Simulation summary

We ran r²SCAN on ZnHgCdSe3 (Cm) and found that its mean distance from the Se site to its 4 nearest neighbours is 2.597 Å.

When substitutional N on the O site (N(O)) in SiO2 (Cc) (site 4a at 0.44 0.44 0.02, in the growth that favours it most) is calculated with r2SCAN with HSE06 band edges, the formation energy with Fermi level at valence band top (charge +1) is 1.30 eV, the formation energy with Fermi level at valence band top (charge 0) is 2.57 eV and the formation energy with Fermi level at valence band top (charge -1) is 6.36 eV.

When an interstitial F atom (F(i)) in anatase (TiO2) (in the growth that favours it most) is calculated with r2SCAN with HSE06 band edges, the formation energy with Fermi level in mid gap is 2.04 eV.

When ReNaH2Cl8 (P-1) is calculated with r2SCAN+rVV10, the shear modulus is 5.6 GPa, the Young's modulus is 14.7 GPa, the Poisson ratio is 0.30, the density is 3.04 g/cm³, the hydrostatic bulk modulus is 12.1 GPa and the universal anisotropy index is 2.8.

When a neutral vacant C site (Va(C)) in ZnHf2C (P21/m) (32-atom cell, from the pure elements) is calculated with HSE06 (remark: doubtful: it includes the strain energy of another functional's geometry), the formation energy is 2.90 eV.

When S on Cl's site in WO2Cl2 (Pmc21) is calculated with HSE06 (remark: further charges may be stable), the transition level above valence band (+3/+1) is 1.62 eV, the transition level below conduction band (+3/+1) is 1.58 eV, the transition level above valence band (+1/-1) is 2.15 eV and the transition level below conduction band (+1/-1) is 1.05 eV.

We ran r2SCAN+U on BaNi(SeO4)2 (R-3) (at 600 K) and found that its frequency below which heat is carried in 100 nm grains (50%) is 61 cm-1 and its frequency below which heat is carried in 100 nm grains (90%) is 188 cm-1.

When Pu2PCl2 (R-3m) is calculated with r2SCAN+rVV10, the states at Fermi level with spin-orbit coupling is 0.67 per eV per atom.

When ZnCaOS (P63mc) (on the r2SCAN structure) is calculated with G0W0@r2SCAN, the computed least direct gap is 4.56 eV. As measured, it has an optical gap of 4.5 eV (the peak of the host exciton's band, not its onset, at 10 K, by luminescence excitation spectroscopy, on a powder).

When Hg3MgSe4 (P-43m) is calculated with r2SCAN+rVV10, the bulk over shear modulus is 3.91, the longitudinal sound speed is 3.18 km/s, the transverse sound speed is 1.39 km/s, the mean sound speed is 1.57 km/s, the Debye temperature is 153 K and the minimum lattice thermal conductivity is 0.36 W/(m K).

We ran r2SCAN+rVV10 on Ag3RbTeSe (C2/m) and found that its electrons per atom (filled shells, Te 5p) is 4.9, its band centre from the valence band top (filled shells, Te 5p) is -2.49 eV, its electrons per atom (filled shells, Se 4p) is 5.0 and its band centre from the valence band top (filled shells, Se 4p) is -2.76 eV.

We ran HSE06 on interstitial H in BaSbO(BO3) (Pnma) and found that its transition level above valence band (+1/-1) is 3.33 eV and its transition level below conduction band (+1/-1) is 1.50 eV.